First-principles data

ScFeCo2B2 [Cmmm] was studied in GGA-PBE, where its ρ_calc equals 6.42 g/cm^3, its E_hull (compound itself excluded from the hull) equals 19 meV per atom, its atomization energy per atom equals 5.76 eV atom⁻¹ and its density of states at the Fermi level equals 0.76 per eV per atom.
LiCu3S8 [C2/m] was studied in r²SCAN, where its smallest principal plasma frequency ħω_p equals 3.78 eV, its fraction of incident solar radiation absorbed by a flat surface equals 46 %, its −Re(ε)/Im(ε) at a wavelength of 633 nm equals 1.11, its reflectance R at λ = 633 nm equals 49 %, its luminous transmittance in daylight (10 nm film) equals 88 % and its ΔR between polarizations at 633 nm equals 42 points.
KZnN [P4/nmm] was studied in r2SCAN+rVV10, where its magnetic moment per atom equals 0.00 μ_B/atom.
ScAu2 [I4/mmm] was studied in CHGNet 0.3.0 (machine-learned potential), where its V/N equals 19.1 Å³/atom.
A sheet of InSb [P4/nmm] (1 layer) was studied in PBE+D3(BJ), where its cleavage energy Ecl equals 0.84 J m-2.
Within r2SCAN+rVV10, TaPdTe5 [Cmcm] is found to have a spin polarization P of the electric current (P < 0 for minority spin) of 0.0 %, a root-mean-square band velocity at EF of 7.42 10⁵ m/s, a minimum plasma frequency over all directions of 0.91 eV, a bulk resistivity times mean free path, ρ0λ of 33.6 10⁻¹⁶ Ω m², a product of bulk resistivity and mean free path along the most favourable axis of 20.7 10⁻¹⁶ Ω m² and a (ρλ)_max (worst axis) of 308.1 10⁻¹⁶ Ω m².
Within r²SCAN, CsAgBr3 [Pm-3m] is found to have a V/N of 31.8 Å³/atom.
ZnMn2F6 [Pbcn] was studied in r²SCAN, where its calculated bandgap energy equals 2.66 eV.
Ac2BiO3Br3 [C2/m] was studied in r²SCAN, where its ρ_calc equals 7.58 g/cm^3, its E_hull (compound itself excluded from the hull) equals -17 meV per atom and its atomization energy per atom equals 5.06 eV atom⁻¹.
Within r²SCAN, LiCaVO4 [Ima2] is found to have a V/N of 12.1 Å³/atom.
TaMo2 [I4/mmm] (using the TaNi2 cell parameters) was studied in GGA-PBEsol, where its near-Fermi-level density of states (DOS, window half-width ≈ 0.2 eV) equals 0.604 states/eV per atom, its Fermi velocity averaged over the Fermi surface equals 7.425 10⁵ m/s, its free-carrier plasma energy averaged over all directions equals 9.660 eV, its Drude plasma frequency for light polarized in the basal plane equals 9.609 eV, its Drude plasma energy ħω_p along the c axis equals 9.761 eV and its (ρλ)_avg over directions equals 4.979 10⁻¹⁶ Ω m².
Within HSE, K4SeS [P4/mmm] is found to have a calculated bandgap energy of 3.10 eV.
Within PET-OMat-S+D3(BJ) (machine-learned potential), Mg3ZnSe3Te [P1] is found to have a V/N of 26.6 Å³/atom.
delafossite LaCuO2 [R-3m] was studied in r²SCAN (remark: without LO-TO splitting), where its top zone-centre optical mode equals 651 cm⁻¹. In experiments on it, the highest zone-centre phonon is 652 cm⁻¹ (3-layer polytype, powder, Raman).
SnBrCl [Pmc2_1] was studied in r2SCAN+rVV10, where its formation energy per atom equals -1.01 eV atom⁻¹.
cubic boron arsenide [F-43m] was studied in PET-MAD-S 1.6 (machine-learned potential) (remark: without LO-TO splitting), where its top zone-centre optical mode equals 676 cm⁻¹. Experimentally, it has a highest zone-centre phonon of 697.7 cm⁻¹ (zinc blende, single crystal, Raman spectroscopy).